Calculated properties

Formula & Symmetry & Case & Functional & V/N [Å3/atom] & expt. \\
\hline
cubic BeLi$_{6}$O$_{4}$ & P$\bar{4}$3m & - & r²SCAN & 8.3 & - \\
cubic GaNiSi & F$\bar{4}$3m & - & PBE & 14.3 & - \\
half-Heusler ZrNiGe & F-43m & - & r²SCAN & 16.7 & - \\
AlB2-type ZrB2 & P6/mmm & - & PBE+SOC & 10.3 & volume = 10.18 Å³/atom (diffraction) \\
α-Cd$_{3}$TeO$_{6}$ & - & - & r2SCAN+rVV10 & 12.4 & - \\
CrI2 & P312 & - & r2SCAN+rVV10 & 31.8 & CrI2 (Cmc21): volume = 33.43 Å³/atom (diffraction) \\
orthorhombic ThSe$_{2}$ & Pnma & - & r2SCAN+rVV10 & 25.4 & volume = 25.41 Å³/atom (diffraction) \\
CsCl-type CsI & Pm-3m & - & LDA & 42.9 & volume = 47.62 Å³/atom (diffraction) \\
CaO & - & ε_[111] = +1.6%, uniaxial & PET-MAD-S 1.6+D3(BJ) (machine-learned potential) & 13.7 & unstrained CaO (Fm-3m): volume = 13.91 Å³/atom (diffraction) \\
hexagonal CoFeAs & P$\bar{6}$2m & - & r²SCAN & 12.5 & - \\
tetragonal TiScSi & P4/nmm & - & PBEsol & 17.6 & - \\
rhombohedral Sn$_{3}$MgCs$_{2}$O$_{8}$ & R$\bar{3}$m & - & r²SCAN & 17.4 & - \\